First-principles data

Ta$_2$Cr$_2$O$_{11}$ (space group R$\bar{3}$m, #166) was studied in HSE06+D3, where its calculated band gap equals 3.20 eV.

RuAs$_4$ (space group C222$_1$, #20) was studied in HSE12s+SOC, where its calculated band gap equals 1.15 eV.

Sr$_3$In$_2$P$_4$ (space group Pnnm, #58) was studied in HSE, where its calculated band gap equals 1.31 eV.

RaZrV2O8 (space group P-3m1) was studied in HSE, where its calculated band gap equals 4.55 eV.

Within HSE, PbTiO$_3$ (space group C2/m, #12) is found to have a calculated band gap of 3.45 eV.

In2AsP (space group P-4m2) was studied in HSE, where its calculated band gap equals 0.83 eV.

Within HSE, CaO (space group P6$_3$/mmc, #194) is found to have a calculated band gap of 4.61 eV. As measured, CaO (Fm-3m) has a band gap of 7.0 eV.

Within LDA (VWN), Nb$_4$Au (space group C2/m, #12) is found to have a calculated band gap of 0.00 eV.

Cu$_2$GaAlTe$_4$ (space group I$\bar{4}$, #82) was studied in HSEsol, where its calculated band gap equals 1.61 eV. Experiment gives Cu2GaAlTe4 (alloy, I-42d) a band gap of 1.45 eV (nanostructure).

Rb2SF4Br2 (space group I4/mmm) was studied in HSE, where its calculated band gap equals 1.97 eV.

Within HSE, (H$_5$O$_2$)$_2$(SeO$_4$) (space group P$\bar{4}$2$_1$c, #114) is found to have a calculated band gap of 6.50 eV.

Within M06-SX, zinc-blende CdO is found to have a calculated band gap of 1.07 eV. As measured, CdO (Fm-3m) has an optical gap of 2.3 eV (undoped).

Ti$_2$AlN (space group P6$_3$/mmc, #194) was studied in HSE, where its calculated band gap equals 0.00 eV. Measurements on it find a band gap of 0 eV (MAX phase, a metal, no gap).

MgZrNi$_4$ (space group F$\bar{4}$3m, #216) was studied in rVV10, where its calculated band gap equals 0.00 eV.

Within GW (G0W0@r2SCAN), CaB$_3$O$_5$(OH) (space group Pna2$_1$, #33) is found to have a calculated band gap of 8.97 eV.

Within HSE, In5Al2As7 (space group R3m) is found to have a calculated band gap of 0.87 eV.

Within r2SCAN+SOC, Sc$_3$VC$_2$P$_2$ (space group P$\bar{3}$m1, #164) is found to have a calculated band gap of 0.00 eV.

Within HSE, a substitutionally disordered alloy of Zn$_x$Cd$_{1-x}$Te (x = 0.25) (space group P6$_3$mc, #186) is found to have a calculated band gap of 1.74 eV.

PdClF3 (space group P1) was studied in HSE, where its calculated band gap equals 0.53 eV.

Li$_6$GeBr$_8$ (space group Fm$\bar{3}$m, #225) was studied in r²SCAN, where its calculated band gap equals 3.41 eV.

Tl$_2$PrPmS$_4$ (space group P2/m, #10) was studied in HSE (remark: 4f levels left out), where its calculated band gap equals 2.11 eV.

Within GGA-PBEsol, Cs2MgSnSe2S2 (space group P21212) is found to have a calculated band gap of 2.08 eV.

HfIrRhIn (space group I$\bar{4}$m2, #119) was studied in r²SCAN, where its calculated band gap equals 0.00 eV.

Within HSE, AuCu3-type YSn3 (space group Pm-3m) is found to have a calculated band gap of 0.00 eV.